Calculated properties

- LiNdGeO4 [Pbcn]: r2SCAN shifted to the HSE06 gap (remark: 4f levels left out) photon energy at which the direct absorption coefficient reaches 1 μm⁻¹ 6.19 eV, computed optical absorption onset relative to Eg 0.09 eV, photon energy at which the direct absorption coefficient reaches 10 μm⁻¹ 6.71 eV, direct optical absorption coefficient α at λ = 589 nm 0.00 per μm, photovoltaic efficiency limit of a 0.5 μm film from direct optical transitions 0.0 %
- Mn9Fe4O24 [Cm]: r2SCAN+U electron m* (∥ c) 1.9 m_0, me* along b 2.1 m_0, electron effective mass perpendicular to the bc plane 43 m_0
- Mo2NiPt [Pmmn]: r²SCAN C44 60.5 GPa, C55 120 GPa, C66 88.8 GPa
- zinc-blende CuO, uniaxially strained by -2.4% along [110]: LDA (remark: without LO-TO splitting) highest-frequency Γ mode without LO–TO splitting 394 cm-1 [experimental value: unstrained CuO (monoclinic (tenorite), C2/c): highest zone-centre phonon 625 cm⁻¹ (powder, 300 K, Raman spectroscopy)]
- AgBiO2 [P21/m], at 300 K: r2SCAN+rVV10 third-order force as a percentage of the second-order force for classical thermal displacements 18, percent 4-phonon contribution to τ⁻¹ of heat-carrying phonons 9, off-diagonal contribution to lattice thermal conductivity in percent 4
- MgB2C2(010) [Pnnm], terminated by half a plane of Mg over BC, from the bulk band edges: HSE06 E_vac − E_CBM 0.1 eV
- m-ZrO2, Si at the Zr position adjacent to N at the O position: r²SCAN (remark: the host may rearrange around N_O(+3)) binding energy of the complex for (N_O–Si_Zr) (q = +3) formed from N_O (q = +3) + Si_Zr (q = 0) (positive means attraction) 2.47 eV
- NH4NaLi2Lu3Be2F17 [R3]: r²SCAN atomic volume 10 Å^3/atom